HSE06 gives orthorhombic zinc antimony nitride in Imm2 a calculated smallest direct band-gap energy Eg,dir of 0.98 eV. Experimentally, Zn2SbN3 (alloy, P63mc) has a band gap of 1.55 eV (film, 4.25 K, near-band-edge photoluminescence).
r2SCAN+D4 predicts that PNH3Br3 in P-1 has a calculated smallest direct band-gap energy Eg,dir of 3.30 eV.
HSE06 gives orthorhombic RbH2I2Br in Imm2 a calculated smallest direct band-gap energy Eg,dir of 5.53 eV.
HSE06 gives orthorhombic cesium zinc telluride (Cs2ZnTe2) in Ibam a calculated smallest direct band-gap energy Eg,dir of 3.10 eV.
HSE06 predicts that orthorhombic potassium aluminum phosphide (K3AlP2) in Ibam has a calculated smallest direct band-gap energy Eg,dir of 1.60 eV.
PBE predicts that orthorhombic copper(II) tantalate in Immm has a calculated smallest direct band-gap energy Eg,dir of 0.67 eV.
HSEsol predicts that orthorhombic zinc aluminum selenide in Pmm2 has a calculated smallest direct band-gap energy Eg,dir of 2.12 eV and a ρ of 4.35 g/cm³. As measured, ZnAl2Se4 (I-4) has a band gap of 3.52 eV (at 13 K, by optical spectroscopy, on a single crystal) and a density of 4.37 g/cm³ (direct experimental density, not x-ray).
HSE06 predicts that rhombohedral potassium metaniobate in R3m has a calculated smallest direct band-gap energy Eg,dir of 4.87 eV, a ρ of 4.61 g/cm³ and a decomposition energy (negative if stable) of -54 meV per atom. In the lab, KNbO3 (Amm2) shows a density of 4630 kg/m³ (single crystal).
HSE06 predicts that orthorhombic strontium copper gold arsenide (Sr3Cu2AuAs3) in Cmcm has a calculated smallest direct band-gap energy Eg,dir of 0.62 eV.
HSE06 gives K3Mg2SbO6 in C2/m a calculated smallest direct band-gap energy Eg,dir of 5.22 eV.
HSE06 predicts that orthorhombic lithium silver indium selenide (LiAgIn2Se4) in P222_1 has a calculated smallest direct band-gap energy Eg,dir of 1.67 eV.
HSE06 predicts that rhombohedral InLi3Te2I2 in R-3m has a calculated smallest direct band-gap energy Eg,dir of 1.22 eV.
r2SCAN gives orthorhombic magnesium manganese hydride (Mg2MnH7) in Imm2 a calculated smallest direct band-gap energy Eg,dir of 2.25 eV.
HSE06 gives monoclinic lithium neodymium sulfide (LiNdS2) in Cm (remark: 4f levels left out) a calculated smallest direct band-gap energy Eg,dir of 1.01 eV.
r2SCANh predicts that tetragonal ZnBa2Se2F2 in P-4m2 has a calculated smallest direct band-gap energy Eg,dir of 2.89 eV, a ρ of 5.44 g/cm³ and a decomposition energy (negative if stable) of 22 meV per atom.
HSE06 predicts that K2In2Al3F13 in C2/m has a calculated smallest direct band-gap energy Eg,dir of 3.37 eV.
HSE06 gives rhombohedral RhBO3 in R-3c a calculated smallest direct band-gap energy Eg,dir of 3.23 eV.
HSE06 predicts that wolframite indium orthoniobate has a calculated smallest direct band-gap energy Eg,dir of 4.96 eV.
HSE06 gives trigonal Nb3TeI7 in P3m1 a calculated smallest direct band-gap energy Eg,dir of 1.17 eV.
HSE06 predicts that tetragonal thallium calcium tin telluride (Tl2CaSnTe4) in I-42m has a calculated smallest direct band-gap energy Eg,dir of 1.02 eV.
HSEsol predicts that rock salt magnesium selenide has a calculated smallest direct band-gap energy Eg,dir of 3.60 eV, a ρ of 4.28 g/cm³ and a decomposition energy (negative if stable) of -694 meV per atom. When it is measured, the density is 4.2 g/cm³ (rock salt). When MgSe (zinc blende, F-43m) is measured, the band gap is 4.05 eV (300 K).
HSEsol predicts that orthorhombic potassium palladium phosphide (K2PdP2) in Cmcm has a calculated smallest direct band-gap energy Eg,dir of 1.93 eV, a ρ of 3.18 g/cm³ and a decomposition energy (negative if stable) of -97 meV per atom. When it is measured, the density is 3.142 g/cm³ (K2PdAs2 type, X-ray).
HSE06 predicts that tetragonal BeI2Cl4 in P-4 has a calculated smallest direct band-gap energy Eg,dir of 3.23 eV.
HSE06 gives Na2S in P63/mmc a calculated smallest direct band-gap energy Eg,dir of 2.80 eV.
r2SCAN+U gives tetragonal lithium iron dioxide in P4/mmm a calculated smallest direct band-gap energy Eg,dir of 1.63 eV.
HSE06 gives AlAsO4 in I41md a calculated smallest direct band-gap energy Eg,dir of 3.04 eV, a ρ of 5.16 g/cm³ and a decomposition energy (negative if stable) of 71 meV per atom. Measurements on AlAsO4 (alarsite, P3121) find a density of 3.32 g/cm³.
HSEsol gives tetragonal K-Mg-Bi compound KMgBi in P4/nmm a calculated smallest direct band-gap energy Eg,dir of 1.02 eV, a ρ of 4.60 g/cm³ and a decomposition energy (negative if stable) of -148 meV per atom. Experiment gives KMgBi (P4/nmm) a band gap of 0.02 eV (single crystal, 5.2 K, scanning tunnelling spectroscopy).
HSE06 predicts that orthorhombic plumbous iodide in Pnma has a calculated smallest direct band-gap energy Eg,dir of 3.16 eV. Experimentally, PbI2 (P-3m1) has a band gap of 2.4 eV.
HSE06 predicts that monoclinic HoN3O9 in P2_1/c (remark: 4f levels left out) has a calculated smallest direct band-gap energy Eg,dir of 5.36 eV.
r2SCAN predicts that cubic WLaBaKO6 in F-43m has a calculated smallest direct band-gap energy Eg,dir of 3.03 eV.
HSE06 predicts that cubic ordered Rb0.5K0.5MgF3 in Fm-3m has a calculated smallest direct band-gap energy Eg,dir of 9.64 eV.
HSE06 gives rhombohedral lanthanum aluminium oxide in R-3c a calculated smallest direct band-gap energy Eg,dir of 5.37 eV. As measured, it has a band gap of 5.6 eV (single crystal, optical measurement).